First-principles data

[r2SCAN+U] Y2CuFeO6 [P21/c]: volume per atom = 11 Å³/atom
[DFT-r2SCAN] AlMgScO4 [R3m, #160]: volume per atom = 11 Å³/atom
[r2SCAN+rVV10] NbMo2Se2Te4 [P3m1]: volume per atom = 25 Å³/atom
[r2SCAN+rVV10+SOC] Pb4ZnSe2Te3 [I-4m2, #119]: volume per atom = 39 Å³/atom
[DFT (LDA)] AlGaFe [Pmmm, #47]: volume per atom = 14 Å³/atom
[SevenNet-0 (machine-learned potential)] Cu3Ni4 [R3, #146]: volume per atom = 11 Å³/atom
[DFT-r2SCAN] MgCu2SiSe2Te2 [C2, #5]: volume per atom = 25 Å³/atom
[DFT-r2SCAN] Pt2NiSc3 [P4/mmm, #123]: volume per atom = 17 Å³/atom
[DFT-r2SCAN] In5Ti2 [P4/mbm, #127]: volume per atom = 22 Å³/atom
[PET-OMAD-S (machine-learned potential)] T2-MgAl2C2 [P-3m1]: volume per atom = 11 Å³/atom [experiment: volume = 11.49 Å³/atom (298 K, diffraction)]
[PET-MAD-S 1.6 (machine-learned potential)] CuAuIn2S4 [I-4]: volume per atom = 23 Å³/atom
[r2SCAN+rVV10] UInCuS3 [Cmcm, #63]: volume per atom = 23 Å³/atom
[DFT-HSE06] Ni2Pt3Ba [P6/mmm, #191]: volume per atom = 17 Å³/atom
[PET-OMat-S (machine-learned potential)] AgPd2Cr [P4/mmm, #123]: volume per atom = 16 Å³/atom
[DFT-r2SCAN] Ac4SbS3 [C2/m, #12]: volume per atom = 31 Å³/atom
[DFT-r2SCAN] ReNbNa2O6 [P2_1/c, #14]: volume per atom = 12 Å³/atom
[DFT-r2SCAN] Zn4RhNiLa2 [Amm2, #38]: volume per atom = 19 Å³/atom
[SevenNet-0 (machine-learned potential)] ilmenite-type ZnTiO3 [R-3]: volume per atom = 11 Å³/atom
[DFT-r2SCAN] ordered Cs0.5K0.5HI2 [I422, #97], under 2 GPa: volume per atom = 34 Å³/atom
[vdW-DF-cx] AgNa3O2 [Ibam, #72]: volume per atom = 15 Å³/atom [experiment: volume = 14.74 Å³/atom (diffraction)]
[DFT-PBEsol] Nb4Ga2AlScO16 [P1, #1]: volume per atom = 11 Å³/atom
[DFT-r2SCAN] Cu4ZrSc2Si4 [Immm, #71]: volume per atom = 15 Å³/atom
[DFT-r2SCAN] CaMgCu17 [R3m]: volume per atom = 13 Å³/atom
[DFT-r2SCAN] NaNd3Pt8 [R3m]: volume per atom = 19 Å³/atom